Simulation summary

| compound | symmetry | system | functional | remark | result | observed |
|---|---|---|---|---|---|---|
| Hf2ON2 | C2/m | - | hybrid DFT (HSE06) | - | calculated direct band gap 3.66 eV; density 9.67 g/cm3; E_hull (compound itself excluded from the hull) 179 meV/atom | - |
| Sr3ZnNb2O9 | P-3m1 | - | DFT (r2SCAN) | - | B/G ratio 2.37; longitudinal speed of sound 6.61 km/s; transverse sound velocity 3.44 km/s; average sound speed v_avg 3.85 km/s; TD 488 K; minimum lattice thermal conductivity κ_min 1.4 W/(m K) | - |
| La3Pd4Ag2 | C2/m | - | DFT (r2SCAN) | - | interband part of Im ε(ω) at a photon energy of 3 eV 11; interband part of Im ε(ω) at a photon energy of 5 eV 7.0 | - |
| Sr3GeO | Pnma | Tm on Sr's site, site 4c at 0.01 0.25 0.06 | hybrid DFT (HSE06) | 4f levels left out | E(0/+1) - E_VBM 0.73 eV; E_CBM - E(0/+1) 0.00 eV | - |
| Y3C2Cl2 | R-3m | spin-orbit: if heavy | r²SCAN with the coupling to phonons | - | r2SCAN electronic specific heat coefficient γ, including any spin-orbit correction 7.01 mJ/(mol K²) | - |
| Ru2HfSi | Cmcm | - | DFT (r2SCAN) | - | electric field gradient Vzz at Ru -8.73 ×10²¹ V/m²; EFG asymmetry (Ru) 0.67; Ru quadrupolar coupling magnitude 97.1 MHz; highest Ru NQR frequency 27.1 MHz; electric field gradient Vzz at Hf 7.87 ×10²¹ V/m²; EFG asymmetry (Hf) 0.68 | - |
| C12H24Ca2N6NiO24 | P-1 | - | r²SCAN+U+rVV10 | - | dNN(O–H) 0.97 Å; dNN(C–H) 1.08 Å; dNN(O–N) 1.23 Å; dNN(C–O) 1.26 Å; dNN(C–N) 1.33 Å; dNN(Ni–N) 2.03 Å | - |
| CaLaAgTe3 | P2_1/m | - | r²SCAN+rVV10 | - | 1D u_rms(Ag) at 0 K 0.048 Å; 1D u_rms(Ca) at 0 K 0.054 Å; 1D u_rms(La) at 0 K 0.039 Å; 1D u_rms(Te) at 0 K 0.040 Å | - |
| wurtzite GaN | - | gallium vacancy complexed with magnesium substituting for gallium | hybrid DFT (HSE06) | Mg_Ga–v_Ga can rearrange into a lower defect | net spin magnetic moment ms at defect charge -2 2 μ_B; net spin magnetic moment ms at defect charge -3 1 μ_B | - |
| EuAm3V4O16 | P-4m2 | - | DFT (r2SCAN) | - | number of 5f electrons per americium atom in filled states 6.1; centroid of the occupied Am 5f PDOS (EF = 0) -0.92 eV; number of 3d electrons per vanadium atom in filled states 2.9; centroid of the occupied V 3d PDOS (EF = 0) -4.97 eV; number of 2p electrons per oxygen atom in filled states 4.7; centroid of the occupied O 2p PDOS (EF = 0) -3.97 eV | - |
| MgTa2O6 | P4_2/mnm | wavelength: 193 | HSE06 with independent particles | - | optical absorption coefficient at 193 nm (HSE06 bands) 64.46 per μm; independent-particle optical dielectric constant from the HSE06 band structure 4.20; HSE06 Abbe number 31.7 | - |
| SiS2 | Pna2_1 | - | r²SCAN+rVV10 | - | bulk elastic modulus 33 GPa | - |
| BaCa2MgZn4 | R-3m | - | DFT (r2SCAN) | - | calculated bandgap energy 0.00 eV | - |
| Li2HgSnSeTe3 | Cm | uniaxial strain ε = +1.6% along [010] | DFT (LDA) | - | average volume per atom 29.4 Å³/atom | - |
| Ca3Ir2Ga2 | Pbcm | - | DFT (r2SCAN) | - | density of states at the Fermi level 0.38 per eV per atom | - |
| YAlTe2 | Pm | - | r²SCAN+rVV10 | - | u_rms(Y) along a at 298 K 0.083 Å; rms displacement u_rms of Y along [010] at T = 298 K 0.086 Å; root mean square atomic displacement (Y, ∥ c, 298 K) 0.091 Å; u_rms(Al) along a at 298 K 0.136 Å; rms displacement u_rms of Al along [010] at T = 298 K 0.097 Å; root mean square atomic displacement (Al, ∥ c, 298 K) 0.096 Å | - |
| DyVO4 | I4_1/amd | - | DFT-PBEsol | - | bulk elastic modulus 143 GPa | bulk modulus = 118 GPa (powder, high-pressure X-ray diffraction in boron nitride) |
| Ta3GeC2 | P6_3/mmc | - | DFT (r2SCAN) | - | elastic stiffness C11 386 GPa; elastic stiffness C12 171 GPa; elastic stiffness C13 202 GPa; elastic stiffness C33 341 GPa; elastic stiffness C44 152 GPa | - |
| HfNbGe | I4/mmm | - | DFT (r2SCAN) | - | modulus of rigidity 68.8 GPa; Young's modulus 180 GPa; Poisson's ratio ν 0.31; density 10.4 g/cm3; bulk modulus B 156 GPa; universal anisotropic index 3.4 | - |
| Pt2RhAl | P4/mmm | - | MACE-MPA-0 (machine-learned potential) | - | frequency of the lowest Γ-point optical mode (negative values denote imaginary frequencies) 88.82 cm-1 | - |
| NbSi | Pnma | - | DFT (r2SCAN) | - | average volume per atom 15.4 Å³/atom | - |
| BaTeO3 | P2_1/m | (001) facet, outermost layer O, subsurface Te, from the bulk band edges | DFT (r2SCAN) | - | surface ionization potential 5.32 eV | - |
| 1T-ZrSe2 | - | - | rev-vdW-DF2 | - | calculated direct band gap 1.00 eV | smallest direct gap = 1.61 eV |
| Ge2SbS3 | P2_1/m | 300 K | r²SCAN+rVV10 | metallic, and in good metals electrons carry most of the heat; the lattice part leaves out scattering by electrons, so may be too high | phononic part of the thermal conductivity for heat flow along the crystallographic a axis 0.69 W/(m K); LTC along the b-axis 5.3 W/(m K); LTC along the c-axis 0.82 W/(m K) | - |